Na$_{2}$PtC$_{2}$ (P-3m1, No. 164) | r²SCAN shifted to the HSE06 gap | theoretical absorption threshold measured from the band-gap energy: 0.31 eV | ideal PCE at 0.5 μm absorber thickness (direct transitions only): 22.4 %
C$_{15}$H$_{10}$N$_{4}$ (P-1, No. 2) | r²SCAN+rVV10 | ΔE$_{hull}$: 367 meV atom⁻¹ | cohesion energy: 5.26 eV per atom | volumetric mass density: 1.32 g/cm3
Ba$_{2}$AgSb$_{3}$ (Fmmm, No. 69) | r²SCAN+rVV10 | bare plasma frequency ω$_{pl}$: 2.40 eV | r.m.s. Fermi speed: 4.99 ×10⁵ m/s | ρ$_{0λ}$ product: 45.9 ×10⁻¹⁶ Ω m² | lowest free-carrier plasma energy: 1.24 eV | ω$_{p}$,max: 3.15 eV | ρ × λ (best axis): 29.9 ×10⁻¹⁶ Ω m²
stannite Cu2MnSnS4 (I-42m), at 300 K | r²SCAN | κ$_{L}$ along a: 6.8 W/(m K) | LTC along the b-axis: 6.8 W/(m K) | lattice part of the thermal conductivity along c: 6.5 W/(m K)
AlB2-type TiB2 (P6/mmm) | optB88-vdW | elastic tensor component C$_{33}$: 441 GPa | elastic tensor component C$_{44}$: 250 GPa | elastic tensor component C$_{66}$: 284 GPa [experimental value: C33 432 GPa (single crystal, dynamic resonance), C44 260 GPa (single crystal, dynamic resonance), C66 299 GPa (single crystal, 300 K, rectangular parallelepiped resonance)]
Rh$_{2}$CuSb (I4/mmm, No. 139) | r²SCAN (remark: metallic, and in good metals electrons carry most of the heat) | bulk-to-shear modulus ratio: 2.95 | longitudinal sound velocity v$_{L}$: 5.13 km/s | v$_{t}$: 2.48 km/s | Debye velocity: 2.78 km/s | Debye temp.: 339 K | minimum phonon thermal conductivity: 0.94 W/(m K)
Sr$_{2}$YAlTe$_{5}$ (Cmc2$_{1}$, No. 36), Si$_{\mathrm{Al}}$ defect, defect formation energy minimized over growth conditions | r²SCAN+rVV10 with HSE06 band edges | formation energy E$_{f}$ of the defect with charge +1 for a Fermi level at the top of the valence band: -0.29 eV
MgAl$_{2}$GeN$_{4}$ (I-42m, No. 121) | r²SCAN with the gap of HSE06, with independent particles | highest principal refractive index n$_{max}$ (1310 nm): 2.09